DFT results

| compound | symmetry | system | theory | remark | result | observed |
|---|---|---|---|---|---|---|
| tetragonal Cu2GaAlS4 | I-42m | - | r2SCAN with spin–orbit coupling | - | r²SCAN energy gap with spin-orbit interaction 1.29 eV | - |
| orthorhombic Ba3Co2Sn7 | Cmmm | - | r2SCAN | - | enthalpy of formation -0.35 eV atom⁻¹ | - |
| ScGaMoO6 | P42nm | - | r2SCAN | - | powder d_eff 6.89 pm/V; maximum second-order NLO coefficient d for co-polarized fundamental and SH waves 8.55 pm/V; Miller δ 0.067 pm/V | - |
| orthorhombic Co5Si3 | Cmmm | - | PBEsol | - | DOS near E_F (about ±0.2 eV) 0.565 states/eV per atom; spin polarisation of the electronic states near the Fermi level 2.34 %; largest on-site spin moment 0.364 μB | - |
| monoclinic ZrSi2 (zirconium disilicide) | P21/m | - | HSE06 | - | calculated E_gap 0.00 eV | ZrSi2 (phase not stated): band gap 0 eV (metallic, no gap) |
| β-cristobalite silica | I-42d | uniaxially strained by +2% along [100] | HSE06+BSE | - | electron–hole binding energy of the lowest direct excitonic state 1.328 eV; refractive index at 589 nm including excitonic effects 1.512 | unstrained SiO2 (quartz, P3121): refractive index 1.543 (single crystal, at 755 nm); unstrained SiO2 (α-quartz, P3121): exciton binding energy 0.6 eV (single crystal, approximate, absorption edge minus first exciton peak) |
| Cs2Pb2AsP | R3m | 2 + 2 superlattice | HSE06 | - | enthalpy of formation -0.34 eV atom⁻¹ | - |
| orthorhombic HfVNi4Si4 | Cmmm | - | MACE-MPA-0 (machine-learned potential) | - | volume per atom 13.1 Å³ per atom | - |
| triclinic C13H12Br2N4OZn | P-1 | - | r2SCAN+rVV10 | - | convex hull distance ΔE_hull 232 meV per atom; E_coh 4.85 eV atom⁻¹; theoretical density 2.15 g/cm³ | - |
| rhombohedral Y2H4Se | R-3m | - | r2SCAN shifted to the HSE06 gap | - | calculated energy difference ΔE (absorption onset minus band gap) 0.29 eV; photon energy at which the direct absorption coefficient reaches 10 μm⁻¹ 3.01 eV; direct absorption coefficient at 589 nm 0.00 per μm; photovoltaic efficiency limit of a 0.5 μm film from direct optical transitions 15.4 % | - |
| monoclinic TiRhSi | P21/m | - | r2SCAN | - | absorption cross section per unit volume of a small sphere in water from 400 to 700 nm 13 μm²/μm³; absorption cross section per unit volume of a small sphere in water from 700 to 1350 nm 3.9 μm²/μm³ | - |
| Sc3Ru3Ge2As | P-62m | - | r2SCAN | - | bulk resistivity times mean free path along the axis where the product is largest 195 ×10⁻¹⁶ Ω m² | - |
| monoclinic FeB4O7 | P21/m | - | r2SCAN+U shifted to the HSE06 gap | - | photon energy at which the direct absorption coefficient reaches 1 μm⁻¹ 4.47 eV; calculated energy difference ΔE (absorption onset minus band gap) 0.46 eV; photon energy at which the direct absorption coefficient reaches 10 μm⁻¹ 7.30 eV; direct absorption coefficient at 589 nm 0.00 per μm; photovoltaic efficiency limit of a 0.5 μm film from direct optical transitions 0.0 % | - |
| monoclinic Ba6As2O | P21/c | - | r2SCAN+rVV10 | - | O quadrupolar coupling magnitude 0.729 MHz; highest nuclear quadrupole resonance frequency of oxygen 0.206 MHz | - |
| LaAsTe | Pnma | (102) surface | r2SCAN+D4 | may be polar | surface formation energy 0.80 J/m² | - |
| tetragonal Cd2TeSe | I-42d | vanadium incorporated on the Cd sublattice | r2SCAN+rVV10 with HSE06 band edges | - | number of unpaired electrons (q = +1) 2; number of unpaired electrons (q = 0) 3 | - |
| Ti8CoAg3 | P4/mmm | - | r2SCAN | - | single-crystal elastic constant C11 225 GPa; single-crystal elastic constant C12 49.8 GPa; single-crystal elastic constant C13 106 GPa; single-crystal elastic constant C33 157 GPa; single-crystal elastic constant C44 82.4 GPa; single-crystal elastic constant C66 42.0 GPa | - |
| hexagonal YMg5 | P6/mmm | - | r2SCAN | - | plasma frequency 4.48 eV; r.m.s. Fermi speed 6.20 ×10⁵ m/s; product of resistivity and mean free path 16.0 ×10⁻¹⁶ Ω m²; smallest intraband plasma frequency 4.13 eV; max. plasma freq. 5.10 eV; resistivity–mean free path product along the best axis 12.6 ×10⁻¹⁶ Ω m² | - |
| monoclinic ScZr5Au6 | Cm | - | r2SCAN | - | plasma frequency 2.45 eV; r.m.s. Fermi speed 2.87 ×10⁵ m/s; product of resistivity and mean free path 25.6 ×10⁻¹⁶ Ω m²; smallest intraband plasma frequency 1.82 eV; max. plasma freq. 3.35 eV; resistivity–mean free path product along the best axis 14.8 ×10⁻¹⁶ Ω m² | - |
| rhombohedral Ca5In2 | R-3m | - | r2SCAN | metallic, and in good metals electrons carry most of the heat | B/G ratio 1.47; longitudinal sound velocity v_L 4.25 km/s; transverse speed of sound 2.54 km/s; average elastic wave velocity v_m 2.81 km/s; characteristic Debye temperature Θ 260 K; minimum lattice thermal conductivity κ_min 0.50 W/m·K | - |
| tetragonal AgAlSe2 (silver aluminum selenide) | P42/m | - | r2SCAN+rVV10 | - | volume per atom 28.2 Å³ per atom | AgAlSe2 (I-42d): volume 23.83 Å³/atom (diffraction) |
| HfZr2S6 | C2/m | at 300 K | r2SCAN+rVV10 | - | lattice contribution to the thermal conductivity 7.8 W/m·K; isotopically pure lattice thermal conductivity 7.8 W/m·K; κ_L at 100 nm grain size 4.0 W/m·K; lattice thermal diffusivity 4.7 mm²/s; volumetric specific heat at constant volume 1.65 MJ/(m³ K); anharmonic phonon linewidth as a percentage of phonon frequency (weighted by heat capacity) 3.9 | - |
| interface between VNi2 and Si(110) | - | - | r2SCAN | - | interface energy -0.23 J/m² | - |
| Pd3Ag2Au6 | C2/m | - | r2SCAN | - | single-crystal elastic constant C46 -3.6 GPa | - |